First-principles data

monoclinic SrBiO3 (010) on an orthorhombic SrZrO3 (001) substrate
functional: r2SCAN+rVV10
work of separation: 2.33 J/m²
shortest distance across: 2.07 Å
interface dipole: 0.215 eV

Ni2InSbO6 [R3, rhombohedral], calculated at 300 K
functional: r2SCAN+U
lattice thermal conductivity: 13 W/(m K)
isotopically pure lattice thermal conductivity: 13 W/(m K)
lattice thermal conductivity in 100 nm grains: 6.6 W/(m K)
lattice thermal diffusivity: 4.7 mm²/s
isochoric heat capacity: 2.86 MJ/(m³ K)
heat capacity weighted anharmonic linewidth percent of frequency: 1.3

NaGaS2 [I-42d, tetragonal]
functional: r2SCAN meta-GGA
distance to the next valence band: 0.42 eV

LaGaO3 [Imma, orthorhombic]
functional: r2SCAN meta-GGA
calculated band gap: 4.2 eV
experiment: LaGaO3 (Pnma): band gap 4.4 eV

PaAs2 [P4/nmm, tetragonal]
functional: r2SCAN meta-GGA
states at Fermi level with spin-orbit coupling: 0.67 per eV per atom

NaNp2Cl8 [C2/m, monoclinic]
functional: r2SCAN+U
calculated band gap: 0.1 eV

VNbO4 [Cmm2], spins up-up-down
functional: DFT-LDA
density of states within about 0.4 eV of the Fermi level: 0.650 states/eV per atom
spin polarisation near the Fermi level: 17.18 %
largest spin moment on one atom: 1.125 μB
energy relative to the parallel start: 39.24 meV per V atom

CaTiPt [P4/nmm, tetragonal]
functional: r2SCAN meta-GGA
states at the Fermi level: 0.81 per eV per atom

EuHg3 (0001) [P63/mmc, hexagonal], 5.0-Å-thick slab
functional: MGGAC
remark: not the ground state
density of states within about 0.2 eV of the Fermi level: 0.824 states/eV per atom
largest spin moment on one atom: 6.654 μB

BaMg2Ag9 [I41/amd, tetragonal]
functional: r2SCAN meta-GGA
bulk modulus: 67 GPa

Ag3Au5Al6 [Amm2], at 2.5 GPa
functional: r2SCAN meta-GGA
volume: 16 Å³/atom

K3LiAs2O7 [C2221, orthorhombic]
functional: r2SCAN meta-GGA
distance to the next valence band: 0.00 eV

Ca4Ti3SnSi4O20 [P-1, triclinic]
functional: r2SCAN meta-GGA
elastic constant (C45): 23.6 GPa
elastic constant (C46): -9.6 GPa
elastic constant (C56): -16.7 GPa

La3Mg2Ge4 [C2/m]
functional: r2SCAN meta-GGA
permittivity at 633 nm (ε1): 10
permittivity at 633 nm (ε2): 20

Cu2Mn3Sn(PO4)6 [P1, triclinic]
functional: r2SCAN+U
hole mass (at 9° from [101]): 2.3 m_e
hole mass (at 9° from [110]): 3.4 m_e
hole mass (at 9° from [011]): 6.4 m_e

hexagonal GaP
functional: PET-MAD-S 1.6 (machine-learned potential)
mean lattice thermal conductivity at 300 K: 100.7 W/(m K)
lattice thermal conductivity across the c axis at 300 K: 102.9 W/(m K)
lattice thermal conductivity along the c axis at 300 K: 96.41 W/(m K)
mean lattice thermal conductivity at 300 K with a single isotope of each element: 109.4 W/(m K)
experiment: GaP (F-43m): thermal conductivity 110 W/(m K) (300 K), thermal conductivity 77 W/(m K) (300 K, handbook value); GaP (cubic, F-43m): thermal conductivity 75.2 W/(m K) (298 K)

K2YPuO6 [Fm-3m, cubic]
functional: r2SCAN meta-GGA
formation energy: -2.7 eV/atom

Y4Al2O [I4/mmm]
functional: Boltzmann equation in r2SCAN
mean width of the phonons, as a share of their frequency, at 300 K by the Boltzmann equation in r2SCAN: 8.43 %

CaGe4O9 [C2, monoclinic], calculated at 300 K
functional: r2SCAN meta-GGA
cubic forces at classical thermal displacements percent of harmonic: 14
four phonon percent of heat carrying phonons scattering: 5
tunnelling percent of conductivity: 9

WTeSe/GeSe bilayer
functional: r2SCAN+rVV10 with HSE06 band edges
electron barrier from the lower sheet into the upper: -0.738 eV

triclinic Mg2V2O7 (001)/TiO2 (100) (P42/mnm) interface
functional: r2SCAN+rVV10 with HSE06 band edges
valence offset (film less substrate): -0.647 eV
conduction offset (film less substrate): 0.201 eV

Zr6CoGa2 [P-62m, hexagonal], neutral cobalt vacancy, Co-rich limit
functional: r2SCAN meta-GGA
formation energy: 1.4 eV

Sc3PtGa2Al3 [P-62m, hexagonal]
functional: r2SCAN meta-GGA
volume: 18 Å³/atom

YCoRuSi2 [I-4m2, tetragonal]
functional: r2SCAN meta-GGA
remark: metallic, and in good metals electrons carry most of the heat
bulk over shear modulus: 1.59
longitudinal sound speed: 6.69 km/s
transverse sound speed: 3.91 km/s
mean sound speed: 4.34 km/s
Debye temperature: 518 K
minimum lattice thermal conductivity: 1.3 W/(m K)